Simulation summary

* BaSrHg2O4 in C2/m: HSEsol theoretical least direct gap 3.95 eV, density 6.72 g/cm³, energy above competing phases 7 meV/atom
* Cd4Se3S in Cm: Stillinger-Weber (force field) energy of mixing from CdSe and CdS in the P63mc structure 4.341 meV/atom
* YAgS2 in I4_1md: r2SCAN density 4.93 g/cm³, energy above competing phases 21 meV/atom, cohesive energy 4.77 eV/atom
* HgSb2S4 in C2/m: r2SCAN+rVV10 density 5.41 g/cm³, energy above competing phases 24 meV/atom, cohesive energy 2.94 eV/atom
* CaCN2 in R-3m: LDA bulk modulus 84 GPa
* ZrCoAs in Pnma: r2SCAN (remark: the magnetic order is undecided) net magnetic moment 0.00 μB/atom
* Li4NaF5 in I4/mmm, +2.25% shear strain between [001] and [100]: HSE06+D3(BJ) theoretical smallest direct gap 10.23 eV
* CdBeSSe in P3m1: MACE-MPA-0+D3(BJ) (machine-learned potential) volume 21.0 Å³/atom
* ZrICl4 in C2/c: optB86b-vdW volume 31.2 Å³/atom
* Fe2RhP in I-4: r2SCAN net magnetic moment 1.39 μB/atom
* Sc4Os7Si6 in Im-3m: r2SCAN density 10.85 g/cm³, cohesive energy 6.60 eV/atom, states at Fermi level 0.84 per eV per atom
* ScRhBi in F-43m: r2SCAN shear modulus 36 GPa, Young's modulus 98 GPa
* rock-salt HfN in Fm-3m, +3% biaxial strain in the (001) plane: optB88-vdW theoretical band gap 0.00 eV; vs experiment: unstrained HfN (Fm-3m): band gap = 0 eV (a metal, no gap)
* LaNiPO in P4/nmm: r2SCAN density 6.13 g/cm³, energy above competing phases -40 meV/atom, cohesive energy 5.83 eV/atom, states at Fermi level 0.33 per eV per atom
* RbKTiSe3 in Cmcm: r2SCAN+rVV10 density 3.28 g/cm³, energy above competing phases 74 meV/atom, cohesive energy 3.84 eV/atom
* LaSe in Fm-3m, on the lattice of LaSb: MACE-MPA-0 (machine-learned potential) longitudinal speed of sound in a polycrystal 3.099 km/s, transverse speed of sound in a polycrystal 1.893 km/s, elastic Debye temperature 189.6 K; vs experiment: unstrained LaSe (NaCl type, Fm-3m): Debye temperature = 231 K (calorimetric, from specific heat at helium temperatures)